Simulation summary

Calculations on rhombohedral sodium indate (NaInO2) (R-3m, rhombohedral) with PET-OMAD-S (machine-learned potential) yield a lowest optical phonon at the zone centre (negative if imaginary) of 142.8 cm⁻¹, a mean linear thermal expansion coefficient at 300 K of 13.86 10⁻⁶/K, a thermal expansion coefficient across the c axis at 300 K of 14.80 10⁻⁶/K, a thermal expansion coefficient along the c axis at 300 K of 11.98 10⁻⁶/K, a mean Grüneisen parameter at 300 K of 1.327 and a heat capacity at constant pressure at 300 K of 85.68 J/(mol K). Calculations on hexagonal Mo-Al compound MoAl5 (P6_322, hexagonal) with PET-OMAD-S (machine-learned potential) yield a lowest optical phonon at the zone centre (negative if imaginary) of 143.8 cm⁻¹, a mean linear thermal expansion coefficient at 300 K of 10.49 10⁻⁶/K, a thermal expansion coefficient across the c axis at 300 K of 10.61 10⁻⁶/K, a thermal expansion coefficient along the c axis at 300 K of 10.24 10⁻⁶/K, a mean Grüneisen parameter at 300 K of 1.649 and a heat capacity at constant pressure at 300 K of 133.98 J/(mol K). Calculations on LuPd2Sn (Fm-3m) with DFT-PBEsol yield a lowest optical phonon at the zone centre (negative if imaginary) of 78.54 cm⁻¹, a mean linear thermal expansion coefficient at 300 K of 15.96 10⁻⁶/K, a mean Grüneisen parameter at 300 K of 2.816, a heat capacity at constant pressure at 300 K of 102.84 J/(mol K) and an entropy at 298.15 K of 183.80 J/(mol K). With PET-OMAD-S (machine-learned potential), we obtain for tetragonal La-Ag-Pb compound LaAgPb2 (P4/nmm, tetragonal) a lowest optical phonon at the zone centre (negative if imaginary) of 25.07 cm⁻¹, a mean linear thermal expansion coefficient at 300 K of 21.44 10⁻⁶/K, a mean Grüneisen parameter at 300 K of 2.145, a heat capacity at constant pressure at 300 K of 102.68 J/(mol K) and an entropy at 298.15 K of 216.48 J/(mol K). Calculations on Bi2O2S (P-3m1) with DFT-PBEsol yield a lowest optical phonon at the zone centre (negative if imaginary) of 70.59 cm⁻¹, a mean linear thermal expansion coefficient at 300 K of 16.51 10⁻⁶/K, a thermal expansion coefficient across the c axis at 300 K of 16.95 10⁻⁶/K, a thermal expansion coefficient along the c axis at 300 K of 15.63 10⁻⁶/K, a mean Grüneisen parameter at 300 K of 2.546 and a heat capacity at constant pressure at 300 K of 118.05 J/(mol K). Calculations on tetragonal ZrHfO4 (zirconium hafnium oxide) (I4_1/a, tetragonal) with DFT-PBEsol yield a lowest optical phonon at the zone centre (negative if imaginary) of 85.74 cm⁻¹, a mean linear thermal expansion coefficient at 300 K of 10.70 10⁻⁶/K, a thermal expansion coefficient across the c axis at 300 K of 8.958 10⁻⁶/K, a thermal expansion coefficient along the c axis at 300 K of 14.18 10⁻⁶/K, a mean Grüneisen parameter at 300 K of 2.151 and a heat capacity at constant pressure at 300 K of 116.04 J/(mol K). With DFT-PBEsol, we obtain for trigonal SrCd2Sb2 (strontium cadmium antimonide) (P-3m1, trigonal) a lowest optical phonon at the zone centre (negative if imaginary) of 42.74 cm⁻¹, a mean linear thermal expansion coefficient at 300 K of 14.49 10⁻⁶/K, a mean Grüneisen parameter at 300 K of 1.340, a heat capacity at constant pressure at 300 K of 124.45 J/(mol K) and an entropy at 298.15 K of 240.05 J/(mol K). With DFT-PBEsol, we obtain for B20 GaPd a lowest optical phonon at the zone centre (negative if imaginary) of 99.55 cm⁻¹, a mean linear thermal expansion coefficient at 300 K of 12.96 10⁻⁶/K, a mean Grüneisen parameter at 300 K of 2.228, a heat capacity at constant pressure at 300 K of 49.28 J/(mol K) and an entropy at 298.15 K of 71.50 J/(mol K). Calculations on cubic perovskite RbZnF3 (Pm-3m) with PET-OMAD-S (machine-learned potential) yield a lowest optical phonon at the zone centre (negative if imaginary) of 115.6 cm⁻¹, a mean linear thermal expansion coefficient at 300 K of 19.20 10⁻⁶/K, a mean Grüneisen parameter at 300 K of 1.640, a heat capacity at constant pressure at 300 K of 117.20 J/(mol K) and an entropy at 298.15 K of 150.90 J/(mol K). With PET-OMAD-S (machine-learned potential), we obtain for cubic LiTlGe (lithium thallium germanide) (F-43m, cubic) a lowest optical phonon at the zone centre (negative if imaginary) of 146.5 cm⁻¹, a mean linear thermal expansion coefficient at 300 K of 23.30 10⁻⁶/K, a mean Grüneisen parameter at 300 K of 1.635, a heat capacity at constant pressure at 300 K of 73.56 J/(mol K) and an entropy at 298.15 K of 118.80 J/(mol K). With PET-OMAD-S (machine-learned potential), we obtain for CuPt (P-6m2) a lowest optical phonon at the zone centre (negative if imaginary) of 93.67 cm⁻¹, a mean linear thermal expansion coefficient at 300 K of 12.95 10⁻⁶/K, a thermal expansion coefficient across the c axis at 300 K of 12.82 10⁻⁶/K, a thermal expansion coefficient along the c axis at 300 K of 13.20 10⁻⁶/K, a mean Grüneisen parameter at 300 K of 2.647 and a heat capacity at constant pressure at 300 K of 49.38 J/(mol K). As measured, HfO2 (phase not stated) has a heat capacity of 60.3 J/(mol K) (298 K) and a standard entropy of 59.3 J/(mol K) (298 K). Calculations on anatase hafnium oxide (HfO2) (I4_1/amd, tetragonal) with DFT-PBEsol yield a lowest optical phonon at the zone centre (negative if imaginary) of 117.5 cm⁻¹, a heat capacity at constant pressure at 300 K of 57.27 J/(mol K) and an entropy at 298.15 K of 61.44 J/(mol K). As measured, TaN (phase not stated) has a linear thermal expansion coefficient of 3.6 10⁻⁶/K (294 to 977 K, approximate). As measured, TaN (ε, hexagonal, P-62m) has a heat capacity of 41 J/(mol K). With DFT-PBEsol, we obtain for hexagonal tantalum nitride (TaN) (P6_3/mmc, hexagonal) a lowest optical phonon at the zone centre (negative if imaginary) of 121.5 cm⁻¹, a mean linear thermal expansion coefficient at 300 K of 4.648 10⁻⁶/K, a thermal expansion coefficient across the c axis at 300 K of 6.032 10⁻⁶/K, a thermal expansion coefficient along the c axis at 300 K of 1.879 10⁻⁶/K, a mean Grüneisen parameter at 300 K of 1.696 and a heat capacity at constant pressure at 300 K of 38.06 J/(mol K). Calculations on tetragonal Ta2ZrC3 (tantalum zirconium carbide) (I4/mmm, tetragonal) with DFT-PBEsol yield a lowest optical phonon at the zone centre (negative if imaginary) of 137.9 cm⁻¹, a mean linear thermal expansion coefficient at 300 K of 5.879 10⁻⁶/K, a mean Grüneisen parameter at 300 K of 2.001, a heat capacity at constant pressure at 300 K of 113.16 J/(mol K) and an entropy at 298.15 K of 120.42 J/(mol K). When NiSe (phase not stated) is measured, the heat capacity is 53.4 J/(mol K) (298 K). With DFT-PBEsol, we obtain for hexagonal nickel selenide (NiSe) (P6_3/mmc, hexagonal) a lowest optical phonon at the zone centre (negative if imaginary) of 102.4 cm⁻¹, a mean linear thermal expansion coefficient at 300 K of 14.23 10⁻⁶/K, a thermal expansion coefficient across the c axis at 300 K of 12.93 10⁻⁶/K, a thermal expansion coefficient along the c axis at 300 K of 16.84 10⁻⁶/K, a mean Grüneisen parameter at 300 K of 2.151 and a heat capacity at constant pressure at 300 K of 49.98 J/(mol K). Calculations on trigonal TaHf2C2N (P-3m1, trigonal) with DFT-PBEsol yield a lowest optical phonon at the zone centre (negative if imaginary) of 108.5 cm⁻¹, a mean linear thermal expansion coefficient at 300 K of 5.291 10⁻⁶/K, a thermal expansion coefficient across the c axis at 300 K of 4.802 10⁻⁶/K, a thermal expansion coefficient along the c axis at 300 K of 6.268 10⁻⁶/K, a mean Grüneisen parameter at 300 K of 1.697 and a heat capacity at constant pressure at 300 K of 114.72 J/(mol K). As measured, Rb2O (Fm-3m) has a heat capacity of 74 J/(mol K) (298.15 K). With DFT-PBE, we obtain for antifluorite rubidium oxide (Rb2O) (Fm-3m, cubic) a lowest optical phonon at the zone centre (negative if imaginary) of 99.97 cm⁻¹, a mean linear thermal expansion coefficient at 300 K of 45.40 10⁻⁶/K, a mean Grüneisen parameter at 300 K of 2.098, a heat capacity at constant pressure at 300 K of 78.84 J/(mol K) and an entropy at 298.15 K of 135.21 J/(mol K). Calculations on tetragonal InBSb2 (P-4m2, tetragonal) with DFT-PBEsol yield a lowest optical phonon at the zone centre (negative if imaginary) of 34.58 cm⁻¹, a mean linear thermal expansion coefficient at 300 K of 5.308 10⁻⁶/K, a mean Grüneisen parameter at 300 K of 0.672, a heat capacity at constant pressure at 300 K of 90.44 J/(mol K) and an entropy at 298.15 K of 138.96 J/(mol K). Calculations on Heusler InNi2Mg with DFT-PBEsol yield a lowest optical phonon at the zone centre (negative if imaginary) of 138.9 cm⁻¹, a mean linear thermal expansion coefficient at 300 K of 14.61 10⁻⁶/K, a mean Grüneisen parameter at 300 K of 1.923, a heat capacity at constant pressure at 300 K of 97.32 J/(mol K) and an entropy at 298.15 K of 132.08 J/(mol K). Calculations on hexagonal Li3Sb (P63/mmc) with PET-OMAD-S (machine-learned potential) yield a lowest optical phonon at the zone centre (negative if imaginary) of 51.77 cm⁻¹, a mean linear thermal expansion coefficient at 300 K of 32.30 10⁻⁶/K, a thermal expansion coefficient across the c axis at 300 K of -15.49 10⁻⁶/K, a thermal expansion coefficient along the c axis at 300 K of 127.9 10⁻⁶/K, a mean Grüneisen parameter at 300 K of 1.453 and a heat capacity at constant pressure at 300 K of 91.64 J/(mol K). With PET-OMAD-S (machine-learned potential), we obtain for trigonal TiSiC2 (P3m1, trigonal) a lowest optical phonon at the zone centre (negative if imaginary) of 193.2 cm⁻¹, a mean linear thermal expansion coefficient at 300 K of 2.403 10⁻⁶/K, a mean Grüneisen parameter at 300 K of 0.552, a heat capacity at constant pressure at 300 K of 65.20 J/(mol K) and an entropy at 298.15 K of 52.60 J/(mol K). Calculations on tetragonal In3NAs2 (I-4m2, tetragonal) with DFT-PBEsol yield a lowest optical phonon at the zone centre (negative if imaginary) of 39.33 cm⁻¹, a mean linear thermal expansion coefficient at 300 K of 5.255 10⁻⁶/K, a mean Grüneisen parameter at 300 K of 0.692, a heat capacity at constant pressure at 300 K of 138.12 J/(mol K) and an entropy at 298.15 K of 209.76 J/(mol K). Calculations on tetragonal TiNbC2 (titanium niobium carbide) (P4/mmm, tetragonal) with PET-OMAD-S (machine-learned potential) yield a lowest optical phonon at the zone centre (negative if imaginary) of 248.6 cm⁻¹, a mean linear thermal expansion coefficient at 300 K of 7.295 10⁻⁶/K, a thermal expansion coefficient across the c axis at 300 K of 7.536 10⁻⁶/K, a thermal expansion coefficient along the c axis at 300 K of 6.812 10⁻⁶/K, a mean Grüneisen parameter at 300 K of 1.968 and a heat capacity at constant pressure at 300 K of 72.92 J/(mol K). In the lab, Ti (P6/mmm) at ambient pressure shows a linear thermal expansion coefficient of 8.36 10⁻⁶/K (polycrystal, 300 K, X-ray diffraction), a linear thermal expansion coefficient of 8.44 10⁻⁶/K (polycrystal, in the basal plane, 300 K, X-ray diffraction) and a linear thermal expansion coefficient of 8.25 10⁻⁶/K (polycrystal, along c, 300 K, X-ray diffraction). In the lab, Ti (P63/mmc) shows a Grüneisen parameter of 1.09 (zero-pressure value). In the lab, Ti (α (hcp), P63/mmc) at ambient pressure shows a heat capacity of 25 J/(mol K) (298 K). Calculations on omega-phase titanium (Ti) (at p = 6 GPa) with PET-OMAD-S (machine-learned potential) yield a lowest optical phonon at the zone centre (negative if imaginary) of 124.7 cm⁻¹, a mean linear thermal expansion coefficient at 300 K of 4.987 10⁻⁶/K, a thermal expansion coefficient across the c axis at 300 K of 7.237 10⁻⁶/K, a thermal expansion coefficient along the c axis at 300 K of 0.488 10⁻⁶/K, a mean Grüneisen parameter at 300 K of 0.805 and a heat capacity at constant pressure at 300 K of 23.12 J/(mol K). Calculations on hexagonal Ca-Cu compound CaCu5 (P6/mmm, hexagonal) with DFT-PBEsol yield a lowest optical phonon at the zone centre (negative if imaginary) of 104.2 cm⁻¹, a mean linear thermal expansion coefficient at 300 K of 14.46 10⁻⁶/K, a mean Grüneisen parameter at 300 K of 1.661, a heat capacity at constant pressure at 300 K of 146.46 J/(mol K) and an entropy at 298.15 K of 203.58 J/(mol K). In the lab, CdF2 (Fm-3m) shows a standard entropy of 77.4 J/(mol K) (single crystal, 298 K). Calculations on fluorite CdF2 (Fm-3m) with DFT-PBEsol yield a lowest optical phonon at the zone centre (negative if imaginary) of 217.9 cm⁻¹ and an entropy at 298.15 K of 84.24 J/(mol K). With DFT-PBEsol, we obtain for rhombohedral K4BeP2 (potassium beryllium phosphide) (R-3m, rhombohedral) a lowest optical phonon at the zone centre (negative if imaginary) of 54.79 cm⁻¹, a mean linear thermal expansion coefficient at 300 K of 25.52 10⁻⁶/K, a thermal expansion coefficient across the c axis at 300 K of 31.87 10⁻⁶/K, a thermal expansion coefficient along the c axis at 300 K of 12.83 10⁻⁶/K, a mean Grüneisen parameter at 300 K of 1.197 and a heat capacity at constant pressure at 300 K of 164.78 J/(mol K). Calculations on full-Heusler HfNi2Sn (Fm-3m) with DFT-PBEsol yield a lowest optical phonon at the zone centre (negative if imaginary) of 118.0 cm⁻¹, a mean linear thermal expansion coefficient at 300 K of 12.84 10⁻⁶/K, a mean Grüneisen parameter at 300 K of 2.431, a heat capacity at constant pressure at 300 K of 100.40 J/(mol K) and an entropy at 298.15 K of 156.96 J/(mol K). Calculations on rhombohedral NaInSe2 (sodium indium selenide) (R-3m, rhombohedral) with DFT-PBEsol yield a lowest optical phonon at the zone centre (negative if imaginary) of 93.47 cm⁻¹, a mean linear thermal expansion coefficient at 300 K of 19.99 10⁻⁶/K, a thermal expansion coefficient across the c axis at 300 K of 16.41 10⁻⁶/K, a thermal expansion coefficient along the c axis at 300 K of 27.15 10⁻⁶/K, a mean Grüneisen parameter at 300 K of 1.460 and a heat capacity at constant pressure at 300 K of 99.12 J/(mol K). With DFT-PBEsol, we obtain for 2H delafossite copper gallium oxide (CuGaO2) a lowest optical phonon at the zone centre (negative if imaginary) of 54.30 cm⁻¹, a mean linear thermal expansion coefficient at 300 K of 6.747 10⁻⁶/K, a thermal expansion coefficient across the c axis at 300 K of 9.217 10⁻⁶/K, a thermal expansion coefficient along the c axis at 300 K of 1.805 10⁻⁶/K, a mean Grüneisen parameter at 300 K of 1.082 and a heat capacity at constant pressure at 300 K of 78.20 J/(mol K). With DFT (LDA), we obtain for cubic Li2PdSb (lithium palladium antimonide) (F-43m, cubic) a lowest optical phonon at the zone centre (negative if imaginary) of 138.7 cm⁻¹, a mean linear thermal expansion coefficient at 300 K of 17.15 10⁻⁶/K, a mean Grüneisen parameter at 300 K of 1.738, a heat capacity at constant pressure at 300 K of 92.40 J/(mol K) and an entropy at 298.15 K of 120.24 J/(mol K). Experiment gives Cu2Sb (P4/nmm) a heat capacity of 18.35 cal/(mol K) and a standard entropy of 30.23 cal/(mol K) (298 K). Calculations on tetragonal dicopper antimonide (Cu2Sb) (P4/nmm, tetragonal) with PET-OMAD-S (machine-learned potential) yield a lowest optical phonon at the zone centre (negative if imaginary) of 75.14 cm⁻¹, a mean linear thermal expansion coefficient at 300 K of 21.18 10⁻⁶/K, a mean Grüneisen parameter at 300 K of 2.428, a heat capacity at constant pressure at 300 K of 75.75 J/(mol K) and an entropy at 298.15 K of 120.36 J/(mol K).